Calculated properties

Calculations on GaBP2 (space group Cm) with DFT (PBEsol) yield a mean coefficient of linear thermal expansion at T = 300 K of 3.770 ppm/°C, a Grüneisen parameter at 300 K of 0.630, a heat capacity C_p at 300 K of 76.56 J/(mol K) and an entropy at 298.15 K of 74.80 J/(mol K).
Calculations on VW₂N₃ (space group P6̄2c, hexagonal) with DFT (PBEsol) yield a mean coefficient of linear thermal expansion at T = 300 K of 5.189 ppm/°C, a Grüneisen parameter at 300 K of 1.838, a heat capacity C_p at 300 K of 115.86 J/(mol K) and an entropy at 298.15 K of 102.96 J/(mol K).
With r2SCAN meta-GGA, we obtain for CrB-type strontium monosilicide (SrSi) a mean coefficient of linear thermal expansion at T = 300 K of 13.00 ppm/°C, a Grüneisen parameter at 300 K of 1.293, a heat capacity C_p at 300 K of 47.92 J/(mol K) and an entropy at 298.15 K of 66.66 J/(mol K).
With r2SCAN meta-GGA, we obtain for CaHgF₄ (space group P4/mmm, tetragonal) a mean coefficient of linear thermal expansion at T = 300 K of 17.29 ppm/°C, a Grüneisen parameter at 300 K of 1.913, a heat capacity C_p at 300 K of 138.24 J/(mol K) and an entropy at 298.15 K of 164.04 J/(mol K).
With r2SCAN meta-GGA, we obtain for Ca₃InPd₄ (space group Im3̄m, cubic) a mean coefficient of linear thermal expansion at T = 300 K of 20.90 ppm/°C, a Grüneisen parameter at 300 K of 2.361, a heat capacity C_p at 300 K of 203.52 J/(mol K) and an entropy at 298.15 K of 339.84 J/(mol K).
Calculations on Be₃CdTe₄ (space group Cm, monoclinic) with PET-OMAD-S (machine-learned potential) yield a mean coefficient of linear thermal expansion at T = 300 K of 7.635 ppm/°C, a Grüneisen parameter at 300 K of 0.823, a heat capacity C_p at 300 K of 176.40 J/(mol K) and an entropy at 298.15 K of 258.64 J/(mol K).
With PET-OMAD-S (machine-learned potential), we obtain for cubic perovskite BaNbO₃ a mean coefficient of linear thermal expansion at T = 300 K of 7.010 ppm/°C, a Grüneisen parameter at 300 K of 1.494, a heat capacity C_p at 300 K of 103.40 J/(mol K) and an entropy at 298.15 K of 111.85 J/(mol K).
Calculations on MgGeN₂ (magnesium germanium nitride) (space group R3̄m, rhombohedral) with PET-OMAD-S (machine-learned potential) yield a mean coefficient of linear thermal expansion at T = 300 K of 8.961 ppm/°C, a Grüneisen parameter at 300 K of 1.624, a heat capacity C_p at 300 K of 73.84 J/(mol K) and an entropy at 298.15 K of 58.48 J/(mol K).
With DFT (PBEsol), we obtain for MgS (magnesium monosulfide) (space group R3m, rhombohedral) a mean coefficient of linear thermal expansion at T = 300 K of 4.915 ppm/°C, a Grüneisen parameter at 300 K of 0.531, a heat capacity C_p at 300 K of 43.96 J/(mol K) and an entropy at 298.15 K of 51.08 J/(mol K). Measurements on MgS (Fm-3m) find a heat capacity of 45.6 J/(mol K) (298.15 K, evaluated compilation). Measurements on MgS (cubic, Fm-3m) find a linear thermal expansion coefficient of 14.6 10⁻⁶/K and a standard entropy of 50.3 J/(mol K) (298 K).
Calculations on CaMg₂Sb₂ (space group C2/m, monoclinic) with PET-OMAD-S (machine-learned potential) yield a mean coefficient of linear thermal expansion at T = 300 K of 15.88 ppm/°C, a Grüneisen parameter at 300 K of 1.335, a heat capacity C_p at 300 K of 120.60 J/(mol K) and an entropy at 298.15 K of 182.50 J/(mol K).
Calculations on B1 indium monophosphide (InP) with PET-OMAD-S (machine-learned potential) yield a mean coefficient of linear thermal expansion at T = 300 K of 15.65 ppm/°C, a Grüneisen parameter at 300 K of 1.939, a heat capacity C_p at 300 K of 48.96 J/(mol K) and an entropy at 298.15 K of 74.62 J/(mol K). When InP (F-43m) is measured, the linear thermal expansion coefficient is 4.75 10⁻⁶/K (288 to 923 K), the Grüneisen parameter is 0.6 (high-temperature value, thermal expansion) and the standard entropy is 59.8 J/(mol K) (298 K). When InP (cubic, F-43m) is measured, the heat capacity is 45.44 J/(mol K).
With r2SCAN meta-GGA, we obtain for RuTi (space group R3̄m, rhombohedral) a mean coefficient of linear thermal expansion at T = 300 K of 6.106 ppm/°C, a Grüneisen parameter at 300 K of 1.616, a heat capacity C_p at 300 K of 46.00 J/(mol K) and an entropy at 298.15 K of 51.78 J/(mol K).